Simulation summary

C7H13O8N (space group P1) was studied in r²SCAN+rVV10 shifted to the HSE06 gap, where its refractive index at 589 nm (at 42° from c) equals 1.55, its refractive index at 589 nm (at 24° from b) equals 1.58 and its refractive index at 589 nm (at 48° from c) equals 1.60.
SrLa2PtO6 (space group P21/c) was studied in r²SCAN shifted to the HSE06 gap, where its refractive index at 589 nm (at 45° from c) equals 2.15, its refractive index at 589 nm (at 11° from a) equals 2.18 and its refractive index at 589 nm (along b) equals 2.20.
Within r²SCAN shifted to the HSE06 gap, AmSbO4 (space group P21/c) is found to have a refractive index at 589 nm (at 32° from a) of 2.14, a refractive index at 589 nm (along b) of 2.20 and a refractive index at 589 nm (at 43° from c) of 2.20.
BaSiB2Se6 (space group P1) was studied in r²SCAN shifted to the HSE06 gap, where its refractive index at 589 nm (at 29° from a) equals 2.64, its refractive index at 589 nm (at 35° from b) equals 2.65 and its refractive index at 589 nm (at 41° from c) equals 2.73.
Ca3MgMnO6 (space group R-3c) was studied in r²SCAN+U shifted to the HSE06 gap, where its refractive index at 589 nm (across c) equals 2.05 and its refractive index at 589 nm (along c) equals 2.09.
CrVO3 (space group P1) was studied in r²SCAN+U shifted to the HSE06 gap, where its refractive index at 589 nm (at 43° from c) equals 2.47, its refractive index at 589 nm (at 35° from a) equals 2.50 and its refractive index at 589 nm (at 45° from b) equals 2.52.
Within r²SCAN+rVV10 shifted to the HSE06 gap, Ba2SiS4 (space group P21/c) is found to have a refractive index at 589 nm (along b) of 2.24, a refractive index at 589 nm (along a) of 2.24 and a refractive index at 589 nm (perpendicular to the ab plane) of 2.26.
MnAt2O6 (space group P21) was studied in r²SCAN+U shifted to the HSE06 gap, where its refractive index at 589 nm (along b) equals 2.33, its refractive index at 589 nm (along a) equals 2.57 and its refractive index at 589 nm (along c) equals 2.61.
Within r²SCAN+rVV10 shifted to the HSE06 gap, C5H2N2O6U (space group C2/c) is found to have a refractive index at 589 nm (perpendicular to the bc plane) of 1.69, a refractive index at 589 nm (along b) of 1.94 and a refractive index at 589 nm (along c) of 1.97.
Within r²SCAN shifted to the HSE06 gap, Cs2PdPu3O12 (space group C2/m) is found to have a refractive index at 589 nm (at 11° from a) of 2.47, a refractive index at 589 nm (along b) of 2.63 and a refractive index at 589 nm (at 20° from c) of 2.76.
Sr3Co2O6 (space group C2/c) was studied in r²SCAN+U shifted to the HSE06 gap, where its refractive index at 589 nm (along b) equals 2.11, its refractive index at 589 nm (at 33° from c) equals 2.12 and its refractive index at 589 nm (at 38° from a) equals 2.41.
Cs2PaSI5 (space group I4mm) was studied in r²SCAN+rVV10 shifted to the HSE06 gap, where its refractive index at 589 nm (across c) equals 2.11 and its refractive index at 589 nm (along c) equals 2.14.
Within r²SCAN shifted to the HSE06 gap with spin–orbit coupling, Li2CdI4 (space group I-4) is found to have a refractive index at 589 nm (across c) of 2.00 and a refractive index at 589 nm (along c) of 2.01.
Within r²SCAN shifted to the HSE06 gap, alpha-PbO2-type ZnF2 is found to have a refractive index at 589 nm (along a) of 1.51, a refractive index at 589 nm (along b) of 1.52 and a refractive index at 589 nm (along c) of 1.52. As measured, ZnF2 (P42/mnm) has a refractive index of 1.502 (powder, at 589 nm, in the basal plane, grain immersion in white light) and a refractive index of 1.525 (at 589 nm, along c).
CsTeF5 (space group Pnma) was studied in r²SCAN shifted to the HSE06 gap, where its refractive index at 589 nm (along a) equals 1.50, its refractive index at 589 nm (along b) equals 1.58 and its refractive index at 589 nm (along c) equals 1.57.
Within r²SCAN+rVV10 shifted to the HSE06 gap, InTeCl (space group P21/c) is found to have a refractive index at 589 nm (perpendicular to the bc plane) of 2.63, a refractive index at 589 nm (along b) of 2.77 and a refractive index at 589 nm (along c) of 2.80.